Calculated properties

Calculations on Zr4PdAs (#124) with r2SCAN meta-GGA yield a volume of 20 A^3/atom. With r2SCAN meta-GGA, we obtain for Na2V3SeS6 (#38) a volume of 18 A^3/atom. Calculations on Sr2Cd4AlInSi2 (#5) with DFT (PBEsol) yield a volume of 23 A^3/atom. Calculations on C6H10O3 (#145) (at 4 gigapascals) with SCAN+rVV10 yield a volume of 7 A^3/atom. Experiment gives C6H10O3 (P32) at ambient pressure a volume of 8.81 Å³/atom (180 K, diffraction). With r2SCAN meta-GGA, we obtain for Ga2GeO5 (#12) a volume of 12 A^3/atom. Calculations on ZrCoGa5 (#123) with rSCAN yield a volume of 16 A^3/atom. Calculations on EuMg2As2 (#164) with r2SCAN meta-GGA yield a volume of 24 A^3/atom. Calculations on Pt3GeBi5 (#157) with r²SCAN+rVV10 yield a volume of 25 A^3/atom.